Simulation summary

Crystal, Symmetry, Case, measured, Theory, Remark, Result
Ba₂La₂Mn₄O₁₁, Cmmm, -, -, r²SCAN+U, -, magnetic moment 0.0 μB per atom
Cu2Ga2Te3S, C2, "Mg on Cu's site, in the growth that favours it most", -, r²SCAN+rVV10 with HSE06 band edges, -, formation energy with Fermi level at valence band top (charge +1) 0.39 eV; formation energy with Fermi level at valence band top (charge 0) 1.86 eV; formation energy with Fermi level at valence band top (charge -1) 3.62 eV
YBiO3, Pnma, at 300 K, -, DFT-r2SCAN, -, frequency below which heat is carried in 100 nm grains (50%) 71 cm-1; frequency below which heat is carried in 100 nm grains (90%) 204 cm-1
orthorhombic YF₃, -, -, volume = 11.95 Å³/atom (diffraction), revPBE, -, volume 14 Å³ per atom
Zn3Al2Te6, R3, electrons, -, HSE06 with spin–orbit coupling, -, highest power factor over relaxation time (300 K) 41 ×10¹⁰ W/(m K² s); highest power factor over relaxation time (600 K) 73 ×10¹⁰ W/(m K² s); highest power factor over relaxation time (900 K) 100 ×10¹⁰ W/(m K² s)
FeAsP, Pmn2₁, -, -, DFT-r2SCAN, -, highest polar longitudinal frequency 486 cm-1
InBiO₄, Cmcm, -, -, MACE-MPA-0 (machine-learned potential), without LO-TO splitting, highest zone-center phonon 620 cm⁻¹
Zn₂PaNpO₈, C2/m, -, -, r²SCAN shifted to the HSE06 gap, -, refractive index at long wavelengths 2.22; electronic permittivity 4.93; refractive index at 589 nm 2.33; birefringence at long wavelengths 0.254; birefringence at 589 nm 0.313; onset of direct absorption at 1 per μm 2.61 eV
a-GeAsTe (atomic ratio Ge:As:Te = 13:36:51), -, -, -, r²SCAN+D3, a learned potential made the glass, formation energy 0.092 eV/atom
KAsTeO6, Imma, no spin, -, DFT-r2SCAN, -, density 4.82 g/cm³; cohesive energy 3.93 eV/atom
Sc₂GeO₅, C2/c, -, -, DFT-r2SCAN, -, rms displacement along one axis at 298 K (Sc) 0.065 Å; rms displacement along one axis at 298 K (Ge) 0.062 Å; rms displacement along one axis at 298 K (O) 0.081 Å
Cu2TiO4, Fd-3m, on the lattice of Fe2TiO4, -, DFT-r2SCAN, -, density of states within about 0.4 eV of the Fermi level 0.600 states/eV per atom; spin polarisation near the Fermi level -99.53 %; largest spin moment on one atom 0.651 μB
SnSi₇C₂Ge₆, Imm2, -, -, GFN1-xTB (tight binding), -, volume 20 Å³ per atom
Ca6Si2O, P21/c, -, -, r²SCAN with spin–orbit coupling, -, valence spin splitting 0.00 meV; valence spin splitting coefficient α 0.00 eV Å; conduction spin splitting 0.00 meV; conduction spin splitting coefficient α 0.00 eV Å
IrPdP, P4/nmm, -, -, DFT-r2SCAN, -, bulk modulus 186 GPa
HfSiO₄, I4₁/amd, substitutional yttrium on the hafnium site adjacent to substitutional yttrium on the hafnium site, -, DFT-r2SCAN, -, binding energy (positive if they attract) (Y_Hf(-1) + Y_Hf(-1) → Y_Hf–Y_Hf(-2)) -0.35 eV
SrGe(BO3)2, R-3, -, -, DFT-r2SCAN, -, volume 11 Å³ per atom
Rb₂LaSmO₄, P2/m, -, -, DFT-r2SCAN, -, formation energy -2.8 eV per atom
Zr2FeCo, P4/mmm, -, -, DFT-r2SCAN, -, mean interband ε2 from 800 to 2500 nm 18
C12H18Br4, Cc, "H vacancy, site 4a at 0.39 0.4 0.06, in equilibrium with the phases into which the crystal would decompose", -, r²SCAN+rVV10 with HSE06 band edges, further charges may be stable, formation energy with Fermi level at valence band top (charge +1) 0.26 eV; formation energy with Fermi level at valence band top (charge 0) 1.14 eV; formation energy with Fermi level at valence band top (charge -1) 4.26 eV
WIr, P4/mmm, -, -, DFT-r2SCAN, -, "electrons per atom (filled shells, W 5d) 4.9; band centre from the Fermi level (filled shells, W 5d) -3.32 eV; electrons per atom (filled shells, Ir 5d) 7.8; band centre from the Fermi level (filled shells, Ir 5d) -3.75 eV"
BaZrWN₄, P2₁/m, -, -, r²SCAN shifted to the HSE06 gap, -, refractive index at long wavelengths 2.46; electronic permittivity 6.03; refractive index at 589 nm 2.59; birefringence at long wavelengths 0.184; birefringence at 589 nm 0.190; Abbe number 14
V₂RhSbO₆, P1, -, -, PBE+U, -, "theoretical gap between filled and empty bands at the mesh's k-points, which can be wider than the band gap (0 if under 0.1 eV) 0.97 eV"
Sr3Ni2O5, Immm, -, -, r²SCAN+U, -, volume 14 Å³ per atom